Computed values

crystal & space group & system & theory & predicted energy of the 5d–4f luminescence of Ce³⁺ [eV] \\
\hline
monoclinic NbZrSr$_2$Rb$_4$O$_7$N & Pc & site: Sr1 & an estimate of Ce³⁺'s light (PBEsol ΔSCF and a learned potential's force constants, scaled to measurement) & 1.95 \\
NaBa4Lu2ScH6O6 & P4nc & - & an estimate of Ce³⁺'s light (r2SCAN+U ΔSCF and a learned potential's force constants, scaled to measurement) & 0.90 \\
stillwellite-type BaBAsO$_5$ & - & - & an estimate of Ce³⁺'s light (r2SCAN+U ΔSCF and a learned potential's force constants, scaled to measurement) & 4.00 \\
La2Si3O9 & P63/m & - & an estimate of Ce³⁺'s light (r2SCAN+U ΔSCF and a learned potential's force constants, scaled to measurement) & 2.68 \\